We ran r²SCAN with HSE06 band edges on a native Ti interstitial (Tiᵢ) in orthorhombic TiSn₃O₈ (#71) (remark: further charges may be stable) and found that its PL FWHM (300 K, hole capture, initial charge +3) is 0.72 eV.

We ran r²SCAN on Ca2AgO3 (C2/m) and found that its bandgap pressure coefficient α_P is 5.9 meV/GPa, its calculated change in band gap per unit volumetric strain is -0.60 eV, its calculated direct band gap deformation potential ∂E_g,dir/∂ln V is -0.59 eV, its logarithmic volume derivative of the magnetic moment is -1.04 and its bulk modulus under hydrostatic loading is 101 GPa.

We ran r²SCAN on orthorhombic MnAs₃ (#62) and found that its cell volume per atom is 21 Å³/atom.

We ran HSE on monoclinic Ga₂Al₃P₅ (#8) (+1.5% [100] uniaxial strain) and found that its calculated energy band gap is 2.2 eV.

We ran r²SCAN on tetragonal ZrFe₄B₂ (#136) and found that its CIE 1976 lightness is 79, its CIELAB a* is 0.00, its b* value is 5 and its chroma (C*_ab) is 5.

We ran rVV10 on triclinic C₉H₅N (#2) (under 1.5 GPa pressure) and found that its cell volume per atom is 10 Å³/atom. As measured, C9H5N (P-1) at ambient pressure has a volume of 11.28 Å³/atom (120 K, diffraction).

We ran HSE06+SOC on holes in orthorhombic CuPtAsS₂ (#36) and found that its Seebeck coefficient (1e+18 cm⁻³ doping, 300 K) is 413 uV/K, its Seebeck coefficient (1e+19 cm⁻³ doping, 300 K) is 221 uV/K, its Seebeck coefficient (1e+20 cm⁻³ doping, 300 K) is 71 uV/K and its Seebeck coefficient (1e+21 cm⁻³ doping, 300 K) is 30 uV/K.

When trigonal Zn₃HfS₅ (#156) is calculated with r²SCAN+rVV10, the cell volume per atom is 21 Å³/atom.

We ran r²SCAN on orthorhombic LaNiZn₂Al (#44) and found that its absorptive part of the interband relative permittivity at 0.5 eV is 99, its absorptive part of the interband relative permittivity at 0.75 eV is 61, its absorptive part of the interband relative permittivity at 1 eV is 33, its absorptive part of the interband relative permittivity at 1.25 eV is 23, its absorptive part of the interband relative permittivity at 1.5 eV is 15 and its absorptive part of the interband relative permittivity at 2 eV is 13.

We ran HSE on Heusler MnCo₂Si and found that its electronic DOS in a window of about ±0.4 eV centered on the Fermi energy is 0.238 states/eV per atom, its spin polarization near the Fermi level is 46.91 % and its largest local spin magnetic moment μ_spin is 3.428 Bohr magnetons. As measured, MnCo2Si (Fm-3m) has an ordered moment of 3.6 μB (L21, for Mn).

When AgPaSiO5 (C2/c) is calculated with r²SCAN, the m_e* along [101] is 17 m_0.

We ran r²SCAN on ZnInAlS4 (I-4) (remark: signs depend on the cell's orientation) and found that its second-harmonic generation coefficient d14 is 12.2 pm/V and its second-harmonic generation coefficient d31 is 3.27 pm/V.